Formula, Symmetry, Case, experiment, Functional, Result
NaH4F5, "I41/a, No. 88", -, -, DFT-PBE, calculated least direct gap 7.38 eV
Na2AuAs, Cmcm, -, -, DFT (r2SCAN), rise of pressure for each kelvin at fixed volume and 300 K by r2SCAN 2.86 MPa/K
TlZnPO4, "P21, No. 4", -, -, DFT (r2SCAN), calculated least direct gap 4.30 eV
Rh, Fm-3m, -, bulk modulus 270.4 GPa (measurement temperature between 1 and 300 K), DFT-PBEsol, bulk modulus 297 GPa
Cu4Be3B3S10, "C2, No. 5", -, -, DFT-PBE, volume 14.8 Å³/atom
wurtzite ZnO, -, under biaxial strain of -2.4% in the (0001) plane, "unstrained ZnO (hexagonal, P63mc): band gap 3.3 eV", GW (G₀W₀@PBE), calculated smallest direct gap 1.938 eV
Li3PO2S2, "Pbca, No. 61", -, -, r2SCAN+rVV10, net magnetic moment 0.00 μB/atom
δ-HfN, -, under biaxial strain of +3% in the (001) plane, "unstrained HfN (Fm-3m): resistivity 33 μΩ cm (295 K, handbook value)", DFT-PBEsol, phonon-limited resistivity at 300 K 14.8 μΩ cm